Computed values

Formula & Symmetry & System & Functional & Remark & Result & lab value \\
\hline
orthorhombic Hf5C4N & Immm, #71 & - & PET-OMat-S (machine-learned potential) & - & shear modulus (Hill average) 179.6 GPa; Young's modulus (Hill average) 431.4 GPa; Poisson's ratio (Hill average) 0.201; longitudinal speed of sound in a polycrystal 6.120 km/s; transverse speed of sound in a polycrystal 3.743 km/s; elastic Debye temperature 532.1 K & - \\
trigonal RbMgScCl6 & P312, #149 & - & r²SCAN & - & formation energy -2.35 eV/atom & - \\
Y2CoNiGa4 & Amm2 & - & r²SCAN & - & quadrupole coupling size (Ni) 12.0 MHz; highest NQR line (Ni) 6.13 MHz & - \\
tetragonal ScGeSe & P4/nmm, #129 & - & r2SCAN+SOC & - & density of states within about 0.4 eV of the Fermi level 0.352 states/eV per atom & - \\
cubic Ta4C3N & Pm-3m, #221 & neutral N vacancy (V(N)), N-rich & r²SCAN & - & unrelaxed formation energy 1.98 eV; change of net moment 0.0 μB & - \\
monoclinic Si2HI & P2_1, #4 & - & r2SCAN+rVV10 & - & electron mass (along b) 0.12 m_e; electron mass (along a) 1.2 m_e; electron mass (normal to the ab plane) 17 m_e & - \\
trigonal SrCaCu2As2 & P-3m1, #164 & -0.75% uniaxial strain along [0001] & LDA & - & density of states within about 0.2 eV of the Fermi level 0.115 states/eV per atom & - \\
monoclinic Cu2SiSTeSe & P2_1, #4 & - & HSE & - & calculated band gap 1.48 eV & - \\
cubic Y12Fe6Sb & Im-3, #204 & - & r²SCAN & - & sizes of spin moments (with spin-orbit coupling, Fe) 2.22 μB; net spin moment (with spin-orbit coupling) 9.03 μB per formula unit & - \\
WMo & P4/nmm & - & r²SCAN & - & shear modulus 143 GPa; Young's modulus 369 GPa; Poisson ratio 0.29; density 14.7 g/cm³; hydrostatic bulk modulus 296 GPa; universal anisotropy index 0.14 & - \\
winstanleyite (TiTe3O8) & - & - & r²SCAN & - & static dielectric constant 64.6 & static permittivity = 50 (ceramic, at 5 GHz, over 95% dense) \\
Nb5Ni & Cmmm & - & r²SCAN & - & volume 16.8 Å³/atom & Nb5Ni (Fd-3m): volume = 16.44 Å³/atom (diffraction) \\
orthorhombic NiPdAs & Pnma, #62 & - & r²SCAN & - & field gradient Vzz (Ni) -2.49 ×10²¹ V/m²; field gradient's asymmetry (Ni) 0.09; quadrupole coupling size (Ni) 9.76 MHz; highest NQR line (Ni) 4.89 MHz; field gradient Vzz (As) -6.81 ×10²¹ V/m²; field gradient's asymmetry (As) 0.79 & - \\
orthorhombic Bi3GaS6 & Cmc2_1, #36 & Ga vacancy (V(Ga)), in the growth that favours it most & r2SCAN+rVV10 with HSE06 band edges & further charges may be stable & formation energy with Fermi level at valence band top (charge +3) -1.91 eV; formation energy with Fermi level at valence band top (charge +2) -0.57 eV; formation energy with Fermi level at valence band top (charge +1) 0.09 eV; formation energy with Fermi level at valence band top (charge 0) 2.22 eV; formation energy with Fermi level at valence band top (charge -1) 2.37 eV; formation energy with Fermi level at valence band top (charge -2) 4.09 eV & - \\
C17H14ClCuN5O2 & P-1 & - & r2SCAN+rVV10 & - & net magnetic moment 0.03 μB/atom & - \\
tetragonal Mn2Co2RhIrAl2 & P-4m2, #115 & - & r²SCAN & - & permittivity at 633 nm (ε1) 11; permittivity at 633 nm (ε2) 18 & - \\
monoclinic SrGa2O4 & P2_1, #4 & Mg on the Ga site (Mg(Ga)), site 2a at 0.29 0.33 0.81 & r2SCAN with HSE06 band edges & - & unpaired electrons (charge +2) 1; unpaired electrons (charge +1) 0.00; unpaired electrons (charge 0) 1; unpaired electrons (charge -1) 0.00 & - \\
Am5CmN6 & C2/m & - & r²SCAN & - & electrons per atom (filled shells, Am 6d) 1.4; band centre from the Fermi level (filled shells, Am 6d) -2.65 eV; electrons per atom (filled shells, Am 5f) 6.3; band centre from the Fermi level (filled shells, Am 5f) -0.73 eV; electrons per atom (filled shells, Cm 6d) 1.5; band centre from the Fermi level (filled shells, Cm 6d) -2.59 eV & - \\
monoclinic Ca2AgP & P2_1/m, #11 & - & r²SCAN & - & electron density of states mass 0.73 m_e; effective density of conduction states at 300 K 1.6e+19 per cm³; distance to the next conduction band 0.29 eV; hole mass 0.53 m_e; hole density of states mass 1.2 m_e; effective density of valence states at 300 K 3.1e+19 per cm³ & - \\
monoclinic Sr2Pb(OH)8 & P2_1/c, #14 & - & r²SCAN & - & volume 10.1 Å³/atom & - \\
tetragonal K2LaNb5O15 & P4/mbm, #127 & -2.4% biaxial strain in the (001) plane & DD-PBE0 & - & calculated smallest direct gap 3.819 eV & - \\
orthorhombic BaNd2O4 & Pnma, #62 & at 300 K & r²SCAN & - & frequency below which heat is carried in 100 nm grains (50%) 67 cm-1; frequency below which heat is carried in 100 nm grains (90%) 157 cm-1 & - \\
B2 MgAg & - & - & r²SCAN & - & absorption of a small sphere in water (400 to 700 nm) 11 μm²/μm³; absorption of a small sphere in water (700 to 1350 nm) 3.1 μm²/μm³ & - \\
orthorhombic ZnFe2S4 & Ama2, #40 & - & r²SCAN & - & density 3.48 g/cm³; energy above competing phases 82 meV/atom; cohesive energy 3.82 eV/atom & - \\
tetragonal CrHfO5 & P4_12_12, #92 & - & r2SCAN+rVV10 & - & formation energy -2.60 eV/atom & - \\
Hf2NbGe & P4/mmm & - & r²SCAN & - & states at the Fermi level 0.74 per eV per atom & - \\
orthorhombic CoPt3Ni2Ti3 & Imm2, #44 & - & MACE-MPA-0 (machine-learned potential) & - & formation energy -0.17 eV/atom & - \\
rhombohedral BaSr4Al9 & R-3m, #166 & - & r²SCAN & - & resistivity times mean free path along worst axis 68.3 ×10⁻¹⁶ Ω m² & - \\
KNaWBr6 & P-31c & - & r2SCAN+U+rVV10 & - & electron mass (in the ab plane) 2.2 m_e; electron mass (along c) 2.0 m_e & - \\
rhombohedral Ca4Y3ScSe8 & R-3m, #166 & - & r²SCAN & - & mean Bader charge (Ca) 1.43 e; mean Bader charge (Y) 1.77 e; mean Bader charge (Sc) 1.61 e; mean Bader charge (Se) -1.58 e & - \\
tetragonal Zr2As & I4/mmm, #139 & - & r²SCAN & - & lowest optical phonon at the zone centre (negative if imaginary) 97.43 cm⁻¹ & - \\
tetragonal SrEuZnN2 & I4mm, #107 & - & r²SCAN & - & net magnetic moment 1.40 μB/atom & - \\